Computed values

trigonal Cd5HgSe3Te3 in #156 was studied in Stillinger-Weber (force field), where its lowest ω_opt(Γ) (< 0 if imaginary) equals 26.27 cm-1.
beta-lead(II) oxide was studied in r2SCAN+rVV10, where its lowest ω_opt(Γ) (< 0 if imaginary) equals 57.02 cm-1.
Within r2SCAN, SrBO3 in P1 is found to have a lowest ω_opt(Γ) (< 0 if imaginary) of 67.84 cm-1, a mean high-frequency relative permittivity of 2.686 and a long-wavelength refractive index n_∞ averaged over polarisation directions of 1.639.
Within PBEsol, tetragonal TaIrCoNi in #119 is found to have a lowest ω_opt(Γ) (< 0 if imaginary) of 154.3 cm-1.
monoclinic Na2TiCrS4 in #10 (constrained to the Na2TiCrSe4 lattice) was studied in r2SCAN, where its lowest ω_opt(Γ) (< 0 if imaginary) equals 88.92 cm-1.
Within PBEsol, rhombohedral Cs3K2AgSb2 in #166 is found to have a lowest ω_opt(Γ) (< 0 if imaginary) of 34.50 cm-1, a mean high-frequency relative permittivity of 7.242 and a long-wavelength refractive index n_∞ averaged over polarisation directions of 2.691.
monoclinic NaSr2LaTe4 in #10 was studied in HSE06, where its lowest ω_opt(Γ) (< 0 if imaginary) equals 47.12 cm-1.
cubic dicobalt silicide in #225 (ε_biax = +2% in the (001) plane) was studied in LDA, where its lowest ω_opt(Γ) (< 0 if imaginary) equals 237.7 cm-1.
Y3RhZn2 in P4/mmm was studied in r2SCAN, where its lowest ω_opt(Γ) (< 0 if imaginary) equals 66.71 cm-1.
orthorhombic Hf3TiPb2 in #42 was studied in PET-OMat-S (machine-learned potential), where its lowest ω_opt(Γ) (< 0 if imaginary) equals -38.88 cm-1.
Ti6InGa in P-6m2 was studied in MACE-MPA-0 (machine-learned potential), where its lowest ω_opt(Γ) (< 0 if imaginary) equals 96.26 cm-1.
Within PBEsol, monoclinic Ag2HgGeSSe3 in #8 ((001)-plane biaxial strain: +1%, cell clamped out of plane) is found to have a lowest ω_opt(Γ) (< 0 if imaginary) of 22.52 cm-1.
Within r2SCAN, chalcopyrite copper gallium diselenide in #122 (at 2 gigapascals) is found to have a lowest ω_opt(Γ) (< 0 if imaginary) of 63.43 cm-1, a lattice thermal conductivity at room temperature, averaged over x, y and z of 10.47 W/mK, a 300 K lattice thermal conductivity (LTC) transverse to the c axis of 10.15 W/mK, a κ_L,c(300 K) of 11.13 W/mK and a mean phonon thermal conductivity κ_ph at room temperature, excluding phonon-isotope scattering of 10.59 W/mK.
Within SOGGA11, V3CuN in Pm-3m is found to have a lowest ω_opt(Γ) (< 0 if imaginary) of 184.0 cm-1.
Within r2SCAN, orthorhombic Zn3SSe2 in #36 is found to have a lowest ω_opt(Γ) (< 0 if imaginary) of 59.23 cm-1, a lattice thermal conductivity at room temperature, averaged over x, y and z of 14.73 W/mK and a mean phonon thermal conductivity κ_ph at room temperature, excluding phonon-isotope scattering of 15.42 W/mK.
tetragonal Ni2AuGa in #123 was studied in HSE12s, where its lowest ω_opt(Γ) (< 0 if imaginary) equals 92.57 cm-1.
Within SevenNet-0 (machine-learned potential), rhombohedral CdGaSbTe in #160 (ε_biax = +1.5% in the (0001) plane) is found to have a lowest ω_opt(Γ) (< 0 if imaginary) of 36.94 cm-1.
Within PET-MAD-S 1.6 (machine-learned potential), orthorhombic arsenic pentasulfide in #43 is found to have a lowest ω_opt(Γ) (< 0 if imaginary) of 12.05 cm-1.
orthorhombic Co2Pt7 in #69 was studied in r2SCAN (remark: doubtful: the result may have an error that comes from the set-up or the analysis), where its lowest ω_opt(Γ) (< 0 if imaginary) equals -166.4 cm-1.
Within HSE06, tetragonal BaMgIn3 in #119 (ε_biax = -1% in the (001) plane) is found to have a lowest ω_opt(Γ) (< 0 if imaginary) of 52.01 cm-1.
Within MACE-MPA-0 (machine-learned potential), tetragonal Sr2Mg2SiGe in #99 is found to have a lowest ω_opt(Γ) (< 0 if imaginary) of 83.49 cm-1.
Within PET-OMat-S (machine-learned potential), tetragonal Nb5Cd2 in #139 is found to have a lowest ω_opt(Γ) (< 0 if imaginary) of 51.30 cm-1.
Within PBEsol, iron pyrite (FeS2) (at 10 gigapascals) is found to have a lowest ω_opt(Γ) (< 0 if imaginary) of 233.8 cm-1, a lattice thermal conductivity at room temperature, averaged over x, y and z of 71.56 W/mK and a mean phonon thermal conductivity κ_ph at room temperature, excluding phonon-isotope scattering of 78.61 W/mK. When FeS2 (Pa-3) at ambient pressure is measured, the thermal conductivity is 48 W/(m K) (300 K, steady-state longitudinal heat flow).
Within WC, tetragonal Y3Au2In in #123 is found to have a lowest ω_opt(Γ) (< 0 if imaginary) of 55.16 cm-1.
Within BEEF-vdW, trigonal Li2H6PtO6 in #147 (ε_biax = -2.25% in the (0001) plane) is found to have a lowest ω_opt(Γ) (< 0 if imaginary) of 109.2 cm-1.
Within r2SCAN, tetragonal beryllium oxide in #136 ([100] axis strained by +4.5%, remaining dimensions unchanged) is found to have a lowest ω_opt(Γ) (< 0 if imaginary) of 204.3 cm-1, a mean high-frequency relative permittivity of 2.886 and a long-wavelength refractive index n_∞ averaged over polarisation directions of 1.699. In the lab, unstrained BeO (P63mc) shows an electronic permittivity of 2.9 (from n squared). In the lab, unstrained BeO (hexagonal, P63mc) shows a refractive index of 1.72 (at 589 nm).
trigonal MgTiTeO6 in #149 was studied in SevenNet-l3i5 (machine-learned potential), where its lowest ω_opt(Γ) (< 0 if imaginary) equals 64.43 cm-1.
Within r2SCAN, trigonal Rb2YScS4 in #164 is found to have a lowest ω_opt(Γ) (< 0 if imaginary) of 51.74 cm-1, a lattice thermal conductivity at room temperature, averaged over x, y and z of 3.817 W/mK, a 300 K lattice thermal conductivity (LTC) transverse to the c axis of 4.494 W/mK, a κ_L,c(300 K) of 2.464 W/mK and a mean phonon thermal conductivity κ_ph at room temperature, excluding phonon-isotope scattering of 3.845 W/mK.
tetragonal AgCuHgGeSe4 in #82 (ε_biax = +0.5% in the (100) plane) was studied in PET-MAD-S 1.6+D3(BJ) (machine-learned potential), where its lowest ω_opt(Γ) (< 0 if imaginary) equals 18.56 cm-1.
Within MACE-MPA-0 (machine-learned potential), IrIn2 in Fm-3m is found to have a lowest ω_opt(Γ) (< 0 if imaginary) of 126.4 cm-1.
trigonal Rh2AlSi2 in #164 was studied in HISS, where its lowest ω_opt(Γ) (< 0 if imaginary) equals 165.4 cm-1.
Within MACE-MPA-0 (machine-learned potential), trigonal Co2Al2Si in #164 (+2% strain applied along the [0001] axis) is found to have a lowest ω_opt(Γ) (< 0 if imaginary) of 188.6 cm-1.